LDA run on monoclinic InSbS₃ (C2/m), 2D sheet, 1 monolayer finished: surface EA = 4.76 eV
r2SCAN run on monoclinic intermetallic Ba₃Sc₂Bi₄ (C2/m), (100)-plane biaxial strain: +0.75% finished: hole eff. mass (directional harmonic avg.) = 0.549 m0, strain energy = 0.445 meV per atom, mean in-plane stress σ∥ (positive = tensile) = 0.325 GPa
PBEsol run on tetragonal strontium hafnate, (110)-plane biaxial strain: -1.5% finished: static k value = 44.0; vs measured: unstrained SrHfO3 (Pnma): static permittivity 28 (single crystal)
r2SCAN run on cubic intermetallic ScRhIrGa (F4̄3m) finished: L* = 75, CIELAB a* = 8, CIE b* = 6, CIE 1976 a,b chroma = 10
a hybrid's calculation of manganese's light (HSE06 ΔSCF on r2SCAN+U's structure, scaled to measurement) run on cubic SrTiF₆ (strontium hexafluorotitanate) (Fm3̄m) finished: Mn²⁺ emission energy = 2.42 eV
r2SCAN+rVV10 with HSE06 band edges run on CaTe(100)/SiO₂(001) (I4̄2d) stack, lattice match 2 finished: VBO (CaTe relative to SiO₂) = 4.93 eV, CBO (CaTe relative to SiO₂) = -0.877 eV
PBEsol+DMFT run on La2MnIr3 (R-3m), neutral Ir vacancy, 24-atom cell finished: largest long-lived d-shell local moment in the paramagnetic state = 3.456 Bohr magnetons, largest instantaneous d-shell magnetic moment = 3.649 Bohr magnetons
r2SCAN run on Bi4O5Br2 (P21) finished: elastic constant C11 = 55.9 GPa, elastic constant C12 = 16.6 GPa, elastic constant C13 = 27.2 GPa, elastic constant C22 = 88.7 GPa, elastic constant C23 = 14.8 GPa, elastic constant C33 = 79.8 GPa
r2SCAN run on monoclinic Te₂O₅ (ditellurium pentoxide) (P2₁) finished: depth of the in-gap state of the self-trapped hole = 1.69 eV, stabilisation energy of the self-trapped hole relative to the delocalised hole = 0.441 eV
r2SCAN+SOC run on orthorhombic barium platinum oxide BaPtO₂ (Cmcm), hole carriers (remark: The undoped crystal's own electrons and holes change the coefficient by 10 μV/K or more up to 10¹⁸ per cm³ at 900 K, and the second set's often at heavier doping and lower temperature too. Those values hang on the gap, and on giving electrons and holes the same relaxation time. r2SCAN usually makes a gap too narrow. HSE06 gives these bands a gap of 1.85 eV) finished: S at carrier concentration 1e+18 cm⁻³ and T = 300 K = 707 uV/K, S at carrier concentration 1e+19 cm⁻³ and T = 300 K = 509 uV/K, S at carrier concentration 1e+20 cm⁻³ and T = 300 K = 310 uV/K, S at carrier concentration 1e+21 cm⁻³ and T = 300 K = 107 uV/K
HSE06 run on orthorhombic barium indium selenide BaIn₄Se₇ (Pmn2₁) finished: formation energy per atom = -0.94 eV atom⁻¹
PBEsol run on tetragonal HfTi₅C₃N₃ (P4mm), neutral N-site vacancy (site 2 of 3), 48-atom host supercell, chemical potentials taken from the elemental phases finished: E_form = 2.85 eV
r2SCAN run on TiV2Ru (Immm) finished: V/N = 13.9 Å3/atom
r2SCAN run on orthorhombic Sc₄GeTe₃ (Cmmm) finished: relative increase in electrical resistivity with temperature at 300 K = 0.36 % per K, volume resistivity at 77 K = 5.3 μΩ·cm, ρ_wire (8 nm, 300 K, best of three axes) = 52 μΩ·cm, current-weighted electron mean free path at 300 K = 6.5 nm, Drude relaxation time at 300 K = 14 fs, κel at 300 K from the Wiedemann–Franz relation = 21 W/mK
r2SCAN+rVV10 run on Ag3SeAt (P21) finished: ΔE_hull = 21 meV per atom, density = 8.09 g/cm3, E_form (SOC) = -0.083 eV atom⁻¹, density of states at the Fermi level with spin-orbit coupling = 0.003 per eV per atom
r2SCAN+rVV10 run on P-3m1 HfSe2(0001) on P41212 TeO2(110) finished: work of separation W_sep = 0.197 J/m2, minimum atom–atom distance between film and substrate = 3.40 Å, interfacial dipole energy = -0.104 eV